Simulation summary

## Ni6La12O25 (C222, orthorhombic)
r2SCAN+U results
shear modulus: 66.7 GPa
Young's modulus of elasticity: 174 GPa
transverse contraction ratio: 0.30
volumetric mass density: 7.01 g/cm3
bulk modulus: 146 GPa
universal elastic anisotropy (AU): 0.62

## RuNi2Nb2 (P4/mbm, tetragonal)
r2SCAN results
shear modulus: 87.5 GPa
Young's modulus of elasticity: 234 GPa
transverse contraction ratio: 0.34
volumetric mass density: 9.55 g/cm3
bulk modulus: 237 GPa
universal elastic anisotropy (AU): 0.10

## HfLaF7 (P2_1, monoclinic)
r2SCAN results
shear modulus: 23.2 GPa
Young's modulus of elasticity: 59.0 GPa
transverse contraction ratio: 0.27
volumetric mass density: 4.81 g/cm3
bulk modulus: 40.4 GPa
universal elastic anisotropy (AU): 4.0

## CdSeO4 (Pmn2_1, orthorhombic)
r2SCAN+rVV10 results
shear modulus: 26 GPa
Young's modulus of elasticity: 69 GPa

## V3Si2O7 (C2/m, monoclinic)
r2SCAN+U results
shear modulus: 46 GPa
Young's modulus of elasticity: 115 GPa

## Sr3GaAlGe2 (Imm2)
r2SCAN results
shear modulus: 34.0 GPa
Young's modulus of elasticity: 81.4 GPa
transverse contraction ratio: 0.20
volumetric mass density: 4.30 g/cm3
bulk modulus: 44.4 GPa
universal elastic anisotropy (AU): 0.16

## Ir3Zr3Hf2 (P6_3/mcm, hexagonal)
PBEsol results
shear modulus: 49 GPa
Young's modulus of elasticity: 134 GPa

## BeGeAsP (Cc, monoclinic)
r2SCAN+rVV10 results
shear modulus: 65 GPa
Young's modulus of elasticity: 155 GPa

## BeSe (P-3m1, trigonal)
r2SCAN+rVV10 results
shear modulus: 21.3 GPa
Young's modulus of elasticity: 53.5 GPa
transverse contraction ratio: 0.26
volumetric mass density: 3.96 g/cm3
bulk modulus: 26.8 GPa
universal elastic anisotropy (AU): 9.2
lab value: BeSe (sphalerite, F-43m): density = 4.315 g/cm³; BeSe (zincblende, F-43m): bulk modulus = 92 GPa

## Ga4AuMg5 (P4/mmm, tetragonal)
r2SCAN results
shear modulus: 13.3 GPa
Young's modulus of elasticity: 37.0 GPa
transverse contraction ratio: 0.40
volumetric mass density: 5.40 g/cm3
bulk modulus: 59.3 GPa
universal elastic anisotropy (AU): 12

## Mn3Fe2Si3 (P63/mcm)
r2SCAN results
shear modulus: 91 GPa
Young's modulus of elasticity: 229 GPa

## ordered Hf0.5Ti0.5TaB2 (Pmm2, orthorhombic)
r2SCAN results
shear modulus: 197 GPa
Young's modulus of elasticity: 467 GPa
transverse contraction ratio: 0.19
volumetric mass density: 11.4 g/cm3
bulk modulus: 248 GPa
universal elastic anisotropy (AU): 0.14

## ZnAu5Si (P4/mmm, tetragonal)
r2SCAN results
shear modulus: 30 GPa
Young's modulus of elasticity: 84 GPa

## Ga3IrY (Pm-3m, cubic)
r2SCAN results
shear modulus: 62.5 GPa
Young's modulus of elasticity: 161 GPa
transverse contraction ratio: 0.29
volumetric mass density: 9.38 g/cm3
bulk modulus: 128 GPa
universal elastic anisotropy (AU): 0.14

## Co2Mg3Sm4 (P2/m, monoclinic)
r2SCAN results
shear modulus: 21.9 GPa
Young's modulus of elasticity: 56.3 GPa
transverse contraction ratio: 0.28
volumetric mass density: 5.81 g/cm3
bulk modulus: 43.3 GPa
universal elastic anisotropy (AU): 0.97

## rhabdophane-type LaPO4
r2SCAN results
shear modulus: 46.0 GPa
Young's modulus of elasticity: 119 GPa
transverse contraction ratio: 0.30
volumetric mass density: 3.97 g/cm3
bulk modulus: 96.4 GPa
universal elastic anisotropy (AU): 0.38
lab value: LaPO4 (P21/c): shear modulus = 58 GPa (polycrystal), Young's modulus = 151 GPa (polycrystal), bulk modulus = 117 GPa (polycrystal); LaPO4 (monazite, P21/c): Poisson's ratio = 0.28, density = 5.08 g/cm³ (calculated from cell)